1. antifluorite Na$_{2}$Se in Fm$\bar{3}$m, P = 2 GPa: vdW-DF electron effective mass 0.26 m_e
2. tetragonal Cu$_{2}$BaS$_{2}$: r2SCAN+rVV10, without spin-orbit coupling electron effective mass 0.31 m_e
3. WSe$_{2}$ in P6$_{3}$/mmc, cell parameters taken from WS$_{2}$: rVV10 electron effective mass 0.36 m_e
4. GaLuO$_{3}$ in R3c: DFT (PBE) electron effective mass 0.37 m_e
5. NbRbB$_{2}$O$_{6}$ in Pmn2$_{1}$: r2SCAN meta-GGA electron effective mass 1.23 m_e
6. w-AlN, under biaxial strain of -2% in the (0001) plane: GLLB-SC electron effective mass 0.33 m_e
7. Sn$_{2}$ZrSeS$_{5}$ in P3m1: r2SCAN+rVV10 electron effective mass 0.61 m_e
8. Tl2IBr in Pmma: r2SCAN+rVV10 electron effective mass 0.46 m_e
9. antifluorite Rb$_{2}$Te in Fm$\bar{3}$m: DFT (PBE) electron effective mass 0.30 m_e
10. B3 MgTe: WC electron effective mass 0.17 m_e
11. Bi2O2Se in I4/mmm: r2SCAN meta-GGA electron effective mass 0.19 m_e [measured: electron mass = 0.14 m_e (body-centred tetragonal, single crystal, in the basal plane, 10 K, ARPES)]
12. 3C-SiC in F$\bar{4}$3m, shear strain of +3.6% between the [001] and [110] directions: PBE+D2 (remark: doubtful) electron effective mass 0.29 m_e [measured: unstrained SiC (cubic, F-43m): electron mass = 0.345 m_e (average mass at X valley)]
13. Au$_{3}$CsTe$_{2}$ in P$\bar{3}$m1, cell parameters taken from CsAu$_{3}$Se$_{2}$: r2SCAN meta-GGA electron effective mass 0.26 m_e
14. CdPbSSe in R3m, (0001)-plane biaxial strain: +3%, cell clamped out of plane: r2SCAN+rVV10 electron effective mass 0.26 m_e
15. zinc-blende GaAs in F-43m, +1.5% uniaxial strain along [001]: DFT (PBEsol) electron effective mass 0.02 m_e [measured: unstrained GaAs (zincblende, F-43m): electron mass = 0.068 m_e (300 K)]
16. Na3YLu2S6 in C2/m: DFT (PBEsol) (remark: doubtful) electron effective mass 0.50 m_e